CsCu4Au6 (P4/mmm), (001) surface
functional: PBE
work function: 1.52 eV

ZrNBr (R-3m)
functional: r2SCAN+rVV10
magnetic moment: 0.00 μB per atom

SrZnAsP (P2$_1$/m, No. 11)
functional: r2SCAN+rVV10
magnetic moment: 0.00 μB per atom

Tl2HgTiTe4 (I-42m)
functional: r2SCAN+rVV10
calculated least direct gap: 1.26 eV

Ca$_2$ZnBr$_6$ (Cm, No. 8)
functional: r2SCAN+rVV10
density: 3.74 g/cm³
energy above competing phases: 63 meV/atom
cohesive energy: 3.47 eV/atom

GdPd$_7$Be (F-43m, No. 216)
functional: r2SCAN
density: 10.85 g/cm³
energy above competing phases: 62 meV/atom
cohesive energy: 4.55 eV/atom
states at Fermi level: 0.29 per eV per atom

thorium oxyselenide (P4/nmm, No. 129)
functional: r2SCAN
density: 9.42 g/cm³
energy above competing phases: -117 meV/atom
cohesive energy: 6.99 eV/atom
experiment: density 9.61 g/cm³ (PbFCl type, directly measured density)

NiMn$_2$Cr$_2$Se$_6$ (C2/m, No. 12)
functional: r2SCAN
largest atomic moment: 4.30 μB
magnetisation: 0.75 T
lead of parallel spins over the best other order: -63 meV per magnetic atom

MnNi$_2$Be$_2$ (P4mm, No. 99)
functional: r2SCAN
remark: the magnetic order is undecided
magnetic moment: 0.12 μB per atom

NiOs$_3$Al$_4$ (Im-3m, No. 229)
functional: vdW-DF-C09
formation energy: -0.40 eV per atom

cubic calcium fluoride, under an applied pressure of 4 GPa
functional: PET-OMAD-S (machine-learned potential)
remark: without LO-TO splitting
highest zone-center phonon: 340 cm⁻¹
experiment: CaF2 (fluorite, Fm-3m) at ambient pressure: highest zone-centre phonon 320 cm⁻¹ (Raman spectroscopy)

ZrPdSi (F-43m, No. 216)
functional: rev-vdW-DF2
formation energy: -0.75 eV per atom

MgCd$_2$Se$_3$ (P3m1, No. 156)
functional: LDA
volume: 26.4 Å³ per atom

AlBP2 (P-4m2)
functional: PBE
volume: 16.0 Å³ per atom

Tl$_4$(IO$_3$)I$_3$ (Cm, No. 8)
functional: HSE06
calculated band gap: 2.22 eV

Y$_2$Sc$_3$S$_2$ (I4/mmm, No. 139)
functional: r2SCAN
volume: 23.5 Å³ per atom

CrPuO3 (Pnma)
functional: r2SCAN+U
density: 9.97 g/cm³
energy above competing phases: -11 meV/atom
experiment: density 9.727 g/cm³ (perovskite, from unit-cell volume)

FeB-type titanium monoboride
functional: PBEsol
ratio of the highest to the lowest resistivity by direction: 2.53
phonon-limited resistivity at 300 K along the best direction: 9.28 μΩ cm
resistivity at 300 K of a square wire 8 nm wide: 14.4 μΩ cm
Drude lifetime of the electrons at 300 K: 16.9 fs
plasma energy in PBEsol: 4.37 eV
phonon-limited resistivity at 77 K by Ziman's formula: 0.70 μΩ cm

wurtzite magnesium selenide (P6$_3$mc, No. 186)
functional: HSE06
calculated band gap: 3.68 eV
experiment: MgSe (zinc blende, F-43m): band gap 4.05 eV (300 K)

RuBe$_3$ (Pm-3m, No. 221)
functional: r2SCAN
density: 5.63 g/cm³
cohesive energy: 4.71 eV/atom
states at Fermi level: 0.46 per eV per atom

galena (PbS) (Fm-3m), started as Pmmn
functional: PBEsol
density: 7.749 g/cm³
mean distance to the nearest neighbour: 2.949 Å
lattice constant a: 5.897 Å
shortest distance from Pb to another atom: 2.949 Å
experiment: density 7.6 g/cm³ (galena), a = 5.936 Å (halite, 298 K)

InB$_2$P$_3$ (I-4m2, No. 119)
functional: PBEsol
bulk modulus: 120 GPa

CaCd$_3$Ge$_4$P$_8$ (P-4, No. 81)
functional: a learned potential, Reuss's bound at 300 K, on a structure that the potential relaxed and DFT didn't
Reuss bulk modulus at 300 K by a learned potential: 71.1 GPa

Rh$_4$SiP (P4/mmm, No. 123)
functional: r2SCAN
share of sunlight that a flat surface absorbs: 34 %
plasmonic quality −ε1/ε2 at 532 nm: 0.00
reflectance at 532 nm: 50 %
transmittance of daylight through a film 10 nm thick: 31 %
contrast of the reflectance between polarisations at 532 nm: 0 points

ScAl$_3$O$_6$ (Cm, No. 8)
functional: LDA
remark: doubtful
electron effective mass: 1.51 electron masses

C (Fd-3m)
functional: r2SCAN
calculated band gap: 4.37 eV
experiment: band gap 5.47 eV (diamond, 300 K)

CeFeCoGe$_2$ (I-4m2, No. 119), (001) face
functional: learned potential, on a structure that it relaxed and DFT didn't
adsorption energy of H by a learned potential, which relaxed the structure: -0.16 eV
adsorption energy of N by a learned potential, which relaxed the structure: -0.54 eV
adsorption energy of H less that of N by a learned potential, which relaxed the structure: 0.38 eV

Mn$_3$Ir (P6$_3$/mmc, No. 194), (10-10) face, 8.9-Å-thick slab
functional: WC
remark: doubtful
density of states within about 0.2 eV of the Fermi level: 1.016 states/eV per atom

WMoTeSe3, sheet
functional: PBEsol
remark: doubtful
electron affinity: 5.02 eV

ordered Sn$_{0.5}$Ge$_{0.5}$F$_2$ (P2$_1$, No. 4)
functional: r2SCAN+rVV10
calculated band gap: 3.98 eV

Co(OH)2 (Fdd2)
functional: r2SCAN
density: 3.39 g/cm³
cohesive energy: 4.05 eV/atom
experiment: Co(OH)2 (β, C6 type, P-3m1): density 3.81 g/cm³

ordered Ga$_{0.5}$Al$_{0.5}$N (P4/mmm, No. 123)
functional: PET-OMat-S (machine-learned potential)
remark: without LO-TO splitting
highest zone-center phonon: 628 cm⁻¹